compound, space group, system, theory, remark, result, observed
AgNi(O2)2, P-1, -, r²SCAN+U, -, distance to the convex hull 158 meV atom⁻¹; density of states at the Fermi level 0.28 per eV per atom; bare electronic specific heat coefficient γ 4.02 mJ/(mol K²); ρ_calc 5.94 g/cm³, -
Sr2TaPt7P3, I-4m2, -, r2SCAN meta-GGA, -, distance to the convex hull 31 meV atom⁻¹; cohesive energy per atom 5.66 eV/atom; density of states at the Fermi level 0.47 per eV per atom; bare electronic specific heat coefficient γ 14.3 mJ/(mol K²); ρ_calc 13.06 g/cm³; heat of formation with spin-orbit effects included -0.910 eV/atom, -
ordered TlCuSe0.5S1.5, C2, -, r2SCAN meta-GGA, -, distance to the convex hull 17 meV atom⁻¹; cohesive energy per atom 3.23 eV/atom; density of states at the Fermi level 0.017 per eV per atom; bare electronic specific heat coefficient γ 0.16 mJ/(mol K²); ρ_calc 6.39 g/cm³; heat of formation with spin-orbit effects included -0.307 eV/atom, -
Ba3Sc2ZrO9, P-3m1, -, r2SCAN meta-GGA, -, distance to the convex hull 67 meV atom⁻¹; cohesive energy per atom 6.26 eV/atom; density of states at the Fermi level 0.48 per eV per atom; bare electronic specific heat coefficient γ 16.8 mJ/(mol K²); ρ_calc 5.54 g/cm³, -
Rh3Ir, Cmmm, -, r2SCAN meta-GGA, -, distance to the convex hull 6 meV atom⁻¹; cohesive energy per atom 5.88 eV/atom; density of states at the Fermi level 1.16 per eV per atom; bare electronic specific heat coefficient γ 10.96 mJ/(mol K²); ρ_calc 15.04 g/cm³; heat of formation with spin-orbit effects included -0.023 eV/atom, -
Ra2PdO4, I4/mmm, -, r2SCAN meta-GGA, -, distance to the convex hull 30 meV atom⁻¹; cohesive energy per atom 4.48 eV/atom; density of states at the Fermi level 0.52 per eV per atom; bare electronic specific heat coefficient γ 8.61 mJ/(mol K²); ρ_calc 8.89 g/cm³; heat of formation with spin-orbit effects included -1.862 eV/atom, -
LuFe2B2, I4/mmm, -, r2SCAN meta-GGA, -, distance to the convex hull 43 meV atom⁻¹; cohesive energy per atom 5.63 eV/atom; density of states at the Fermi level 0.31 per eV per atom; bare electronic specific heat coefficient γ 3.70 mJ/(mol K²); ρ_calc 9.30 g/cm³, -
Ni5B3, Cmcm, -, "PET-MAD, harmonic, on a structure that the potential relaxed and DFT didn't", -, "upper edge divided by lower edge of the lowest-frequency gap in the phonon spectrum computed with a machine-learning force field (1 without a gap) 1.02; vibrational zero-point energy calculated with a machine learning force field 60.6 meV atom⁻¹; S_vib (298 K, MLIP) 163.2 J/(mol K)", -
TiPt3, I4/mmm, -, PBEsol+DMFT, -, linear specific heat coefficient γ 5.304 mJ/(mol K²), -
Pt6Zn5Ge, Immm, -, r2SCAN meta-GGA, -, distance to the convex hull 89 meV atom⁻¹; cohesive energy per atom 4.29 eV/atom; density of states at the Fermi level 0.26 per eV per atom; bare electronic specific heat coefficient γ 7.3 mJ/(mol K²); ρ_calc 15.09 g/cm³; heat of formation with spin-orbit effects included -0.479 eV/atom, -
Sc2VAlN, P4/mmm, -, PBEsol+DMFT, -, linear specific heat coefficient γ 18.410 mJ/(mol K²), -
ordered CdSn0.5Si0.5As2, I-42m, -, r²SCAN+rVV10, -, phonon entropy Sph(50 K) 23.6 J/(mol K); phonon entropy Sph(100 K) 57.6 J/(mol K); phonon entropy Sph(200 K) 110.4 J/(mol K); phonon entropy Sph(298 K) 146.4 J/(mol K); phonon entropy Sph(600 K) 213.6 J/(mol K); phonon entropy Sph(1000 K) 264.0 J/(mol K), -
LaAl, Pbcm, -, r2SCAN meta-GGA, -, distance to the convex hull 0.0 meV atom⁻¹; cohesive energy per atom 4.22 eV/atom; density of states at the Fermi level 0.30 per eV per atom; bare electronic specific heat coefficient γ 1.44 mJ/(mol K²); ρ_calc 5.16 g/cm³, "LaAl (Cmcm): Sommerfeld coefficient = 2 mJ/(mol K²) (from the low-temperature heat capacity, on a single crystal); LaAl (Cmcm): density = 5.145 g/cm³ (X-ray density)"
LaNiNb2N4, Cmcm, -, r2SCAN meta-GGA, -, distance to the convex hull 65 meV atom⁻¹; cohesive energy per atom 6.20 eV/atom; density of states at the Fermi level 0.11 per eV per atom; bare electronic specific heat coefficient γ 2.08 mJ/(mol K²); ρ_calc 7.77 g/cm³, -
Mg2Ni2Ge, Immm, -, r2SCAN meta-GGA, -, distance to the convex hull 57 meV atom⁻¹; cohesive energy per atom 3.62 eV/atom; density of states at the Fermi level 0.33 per eV per atom; bare electronic specific heat coefficient γ 3.95 mJ/(mol K²); ρ_calc 5.25 g/cm³, -
Hf4Ru3Co, Pmmm, +0.5% (001) biaxial strain, PBEsol+DMFT, -, linear specific heat coefficient γ 16.376 mJ/(mol K²), -
amorphous Si50B25K25 oxide, -, -, r²SCAN+rVV10, a learned potential made the glass, vibrational entropy S_vib at 300 K 2.09 k_B per atom; phonon zero-point energy 99.9 meV atom⁻¹, -
BaAgInSn2, I4mm, -, r2SCAN meta-GGA, -, distance to the convex hull 6 meV atom⁻¹; cohesive energy per atom 3.23 eV/atom; density of states at the Fermi level 0.37 per eV per atom; bare electronic specific heat coefficient γ 4.35 mJ/(mol K²); ρ_calc 6.91 g/cm³; heat of formation with spin-orbit effects included -0.465 eV/atom, -
YbFeB4, Pbam, -, r2SCAN meta-GGA, -, cohesive energy per atom 5.78 eV/atom; density of states at the Fermi level 0.33 per eV per atom; bare electronic specific heat coefficient γ 4.68 mJ/(mol K²); ρ_calc 8.21 g/cm³; heat of formation with spin-orbit effects included -0.559 eV/atom, -
TiIrCuGa, F-43m, -, r2SCAN meta-GGA, -, distance to the convex hull 89 meV atom⁻¹; cohesive energy per atom 5.19 eV/atom; density of states at the Fermi level 0.81 per eV per atom; bare electronic specific heat coefficient γ 7.64 mJ/(mol K²); ρ_calc 11.1 g/cm³; heat of formation with spin-orbit effects included -0.552 eV/atom, -
Ba2Pt3AgSi4, P-4m2, -, r2SCAN meta-GGA, -, distance to the convex hull 149 meV atom⁻¹; cohesive energy per atom 4.97 eV/atom; density of states at the Fermi level 0.49 per eV per atom; bare electronic specific heat coefficient γ 11.6 mJ/(mol K²); ρ_calc 8.96 g/cm³; heat of formation with spin-orbit effects included -0.698 eV/atom, -
Au6ZnAl, I4/mmm, -, r2SCAN meta-GGA, -, distance to the convex hull 29 meV atom⁻¹; cohesive energy per atom 3.37 eV/atom; density of states at the Fermi level 0.24 per eV per atom; bare electronic specific heat coefficient γ 4.56 mJ/(mol K²); ρ_calc 15.89 g/cm³; heat of formation with spin-orbit effects included -0.178 eV/atom, -
Pd3In, R-3m, -, PBEsol+DMFT, -, linear specific heat coefficient γ 4.788 mJ/(mol K²), -
Ni6Pd8In, Fmmm, temperature: 300, "PET-OMat, anharmonic (SCPH), at 300 K, on a structure that the potential relaxed and DFT didn't", -, "equilibrium volume at 300 K (SCPH, MLIP) 14.03 Å³/atom; SCPH vibrational entropy S_vib at 300 K (MLIP) 525 J/(mol K)", -